DFT results

crystal  space group  case  functional  remark  result  measured
Al4Pd3Fe  P4/mmm, No. 123  -  r²SCAN  -  mean Bader basin volume (Fe) 18.7 Å³; mean Bader basin volume (Pd) 21.4 Å³; mean Bader basin volume (Al) 6.6 Å³  -
ZnYAsO  P4/nmm, No. 129  -  HSE  -  calculated band gap 1.80 eV  band gap 1.9 eV (optical)
Ag2Rb6O  P6_3mc, No. 186  -  r²SCAN  -  electrons outside the atoms per formula unit 0.07  -
NbNaS3  R-3, No. 148  -  GGA-PBEsol  doubtful  mean electron effective mass 0.76 m_e  -
sapphire (aluminum oxide)  -  F_O-Va_Al complex  PBE0  the host may rearrange around F_O–v_Al(+2); the host may rearrange around F_O–v_Al(+1)  transition level above valence band (+2/+1) 1.09 eV  -
Al2CuNi3  Cmmm, No. 65  -  r²SCAN  -  absorption of a small sphere in water (400 to 700 nm) 21 μm²/μm³; absorption of a small sphere in water (700 to 1350 nm) 4.6 μm²/μm³  -
KI  Fm-3m  electrons  r2SCAN + SOC  -  highest power factor over relaxation time (300 K) 2.4 ×10¹⁰ W/(m K² s); highest power factor over relaxation time (600 K) 6.5 ×10¹⁰ W/(m K² s); highest power factor over relaxation time (900 K) 13 ×10¹⁰ W/(m K² s)  -
InMnNaF6  P4_2nm, No. 102  -  r2SCAN+U  -  energy above hull 0.0 meV/atom; density 4.10 g/cm³  -
SeO2Br2  P4/mmm  on the lattice of TeO2Br2  LAK  -  calculated band gap 0.00 eV  -
Nb5TaAs6  Amm2, No. 38  -  r²SCAN  -  formation energy -0.77 eV/atom  -
Np2CrRb3S6  C2/m, No. 12  -  r2SCAN+rVV10  -  electron density of states mass 5.7 m_e; effective density of conduction states at 300 K 3.5e+20 per cm³; distance to the next conduction band of its spin 0.00 eV; hole mass 2.9 m_e; hole density of states mass 3.0 m_e; effective density of valence states at 300 K 1.3e+20 per cm³  -
Zn3IrHf4  Pmmm, No. 47  Va_Hf^× center (next to 6 Hf, 2 Ir and 6 Zn), 32-atom supercell  GGA-PBEsol  -  density of states within about 0.4 eV of the Fermi level 0.537 states/eV per atom  -